r2SCAN+rVV10 predicts that C₁₆H₁₄ (P2₁, no. 4) has a formation enthalpy of 0.03 eV atom⁻¹.
r²SCAN gives NaAuF₆ (R3̄, no. 148) a formation enthalpy of -1.63 eV atom⁻¹.
r²SCAN gives SrRuRhSi₂ (I4̄m2, no. 119) a formation enthalpy of -0.88 eV atom⁻¹.
HSE06 gives TaAu₅ (C2/m, no. 12) a formation enthalpy of 0.03 eV atom⁻¹.
When Ga2Te3 (α, F-43m) is measured, the formation enthalpy is -239 kJ/mol. r2SCAN+rVV10 predicts that Ga₂Te₃ (P4₂/mnm, no. 136) has a formation enthalpy of -0.32 eV atom⁻¹.
r²SCAN gives Ti7Sn3O20 (Cmmm) a formation enthalpy of -2.86 eV atom⁻¹.
r2SCAN+U predicts that CaMoSbO₆ (C2/c, no. 15) has a formation enthalpy of -2.21 eV atom⁻¹.
HSE06 gives MgHg₂ZnTe₄ (P3m1, no. 156) a formation enthalpy of -0.54 eV atom⁻¹.
Measurements on GaS (P63/mmc) find a formation enthalpy of -209.3 kJ/mol, or -1.085 eV/atom (298 K). r2SCAN+rVV10 gives GaS (R3̄m, no. 166) a formation enthalpy of -0.77 eV atom⁻¹.
r2SCAN+rVV10 predicts that SrSc₂Se₄ (Pnma, no. 62) has a formation enthalpy of -2.12 eV atom⁻¹.
rev-vdW-DF2 predicts that FeWCl₇ (P1, no. 1) has a formation enthalpy of -0.90 eV atom⁻¹.
When Pt3Al (P4/mbm) is measured, the formation enthalpy is -280 kJ/mol, or -0.7255 eV/atom (quoted from the de Boer 1988 and Pretorius 1991 compilations). SevenNet-0 (machine-learned potential) gives Pt₃Al (Pmmn, no. 59) a formation enthalpy of -0.67 eV atom⁻¹.
r2SCAN+rVV10 predicts that Ba₃AuBi₃ (Imm2, no. 44) has a formation enthalpy of -0.91 eV atom⁻¹.
r2SCAN+rVV10 gives TiVNi₂Si₂Ge₂ (Fmmm, no. 69) (remark: doubtful: it includes the strain energy of another functional's geometry) a formation enthalpy of -0.28 eV atom⁻¹.
r²SCAN predicts that La₃InSi (Fmm2, no. 42) has a formation enthalpy of -0.65 eV atom⁻¹.
optB88-vdW gives NiBi₂ (Fm3̄m, no. 225) a formation enthalpy of 0.05 eV atom⁻¹.
r²SCAN predicts that Cu₂Cd₂Zn₂GeS₇ (Imm2, no. 44) has a formation enthalpy of -0.65 eV atom⁻¹.
HSE06 predicts that MgBeF₄ (I4̄, no. 82) has a formation enthalpy of -3.49 eV atom⁻¹.
r²SCAN gives Pd₈B₂Sb (C2/m, no. 12) a formation enthalpy of -0.24 eV atom⁻¹.
HSE06 predicts that AgHg₂GaS₄ (I4̄2m, no. 121) has a formation enthalpy of -0.44 eV atom⁻¹.
LDA gives CrRhPtPd (P4mm) (remark: doubtful: it includes the strain energy of another functional's geometry) a formation enthalpy of -0.09 eV atom⁻¹.
SevenNet-l3i5+D3(BJ) (machine-learned potential) gives Ba₂SbAsO₆ (Cm, no. 8) a formation enthalpy of -2.09 eV atom⁻¹.
Experiment gives Ag8SnSe6 (Pmn21) a formation enthalpy of -320.4 kJ/mol (EMF with Ag4RbI5 solid electrolyte). r²SCAN predicts that Ag₈SnSe₆ (Pmn2₁, no. 31) (remark: it relaxed far from the starting structure) has a formation enthalpy of -0.21 eV atom⁻¹.
rSCAN gives Ag₄CuAuV₂Te₈ (I4̄m2, no. 119) (remark: doubtful: it includes the strain energy of another functional's geometry) a formation enthalpy of -0.23 eV atom⁻¹.